Calculated properties

[PET-OMAD-S+D3(BJ) (machine-learned potential)] tetragonal YVO4 (I4_1/amd), at p = 3 GPa: direction-averaged lattice contribution to the thermal conductivity at 300 K = 7.056 W/(m K), lattice thermal conductivity perpendicular to the c axis at 300 K = 6.024 W/(m K), κL,c(300 K) = 9.121 W/(m K), isotropic average of the lattice thermal conductivity tensor at 300 K in the absence of isotopic disorder = 7.062 W/(m K); vs expt.: YVO4 (I41/amd): thermal conductivity 9.5 W/(m K) (single crystal, along c, undoped, approximate literature average); YVO4 (I41/amd) at ambient pressure: thermal conductivity 8.9 W/(m K) (in the basal plane, 295 K, quasi-one-dimensional flash method)
[PET-OMAD-S (machine-learned potential)] o-HfO2 (Pca2_1), +0.5% [100] uniaxial strain: direction-averaged lattice contribution to the thermal conductivity at 300 K = 10.27 W/(m K), isotropic average of the lattice thermal conductivity tensor at 300 K in the absence of isotopic disorder = 10.30 W/(m K); vs expt.: unstrained HfO2 (phase not stated): thermal conductivity 1.1 W/(m K) (298 K)
[DFT (PBEsol)] scheelite-type SrWO4: direction-averaged lattice contribution to the thermal conductivity at 300 K = 2.396 W/(m K), lattice thermal conductivity perpendicular to the c axis at 300 K = 2.472 W/(m K), κL,c(300 K) = 2.244 W/(m K), isotropic average of the lattice thermal conductivity tensor at 300 K in the absence of isotopic disorder = 2.404 W/(m K); vs expt.: thermal conductivity 3 W/(m K) (single crystal, 298 K), thermal conductivity 3.133 W/(m K) (in the basal plane, 303.15 K, laser flash diffusivity with DSC specific heat), thermal conductivity 2.95 W/(m K) (along c, at 303 K, by the laser flash method, on a single crystal)
[PET-OMAD-S (machine-learned potential)] CdZn5Te6 (Pmm2): direction-averaged lattice contribution to the thermal conductivity at 300 K = 7.591 W/(m K), isotropic average of the lattice thermal conductivity tensor at 300 K in the absence of isotopic disorder = 7.786 W/(m K)
[PET-MAD-S 1.6 (machine-learned potential)] B2AsSb (R3m), -1.5% uniaxial strain along [1-100]: direction-averaged lattice contribution to the thermal conductivity at 300 K = 269.8 W/(m K), lattice thermal conductivity perpendicular to the c axis at 300 K = 320.7 W/(m K), κL,c(300 K) = 168.0 W/(m K), isotropic average of the lattice thermal conductivity tensor at 300 K in the absence of isotopic disorder = 332.1 W/(m K)
[DFT (PBEsol)] tetragonal SrNbNO2 (I4cm): direction-averaged lattice contribution to the thermal conductivity at 300 K = 5.615 W/(m K), lattice thermal conductivity perpendicular to the c axis at 300 K = 5.886 W/(m K), isotropic average of the lattice thermal conductivity tensor at 300 K in the absence of isotopic disorder = 5.622 W/(m K)
[PET-OMat-S (machine-learned potential)] trigonal Sc2InN3 (P-3m1): direction-averaged lattice contribution to the thermal conductivity at 300 K = 9.924 W/(m K), lattice thermal conductivity perpendicular to the c axis at 300 K = 11.16 W/(m K), κL,c(300 K) = 7.444 W/(m K), isotropic average of the lattice thermal conductivity tensor at 300 K in the absence of isotopic disorder = 9.931 W/(m K)
[DFT (r2SCAN)] tetragonal Zr2Co2BiSb (P-4m2), superlattice period 1 + 1: direction-averaged lattice contribution to the thermal conductivity at 300 K = 16.33 W/(m K), lattice thermal conductivity perpendicular to the c axis at 300 K = 16.52 W/(m K), κL,c(300 K) = 15.96 W/(m K), isotropic average of the lattice thermal conductivity tensor at 300 K in the absence of isotopic disorder = 16.78 W/(m K)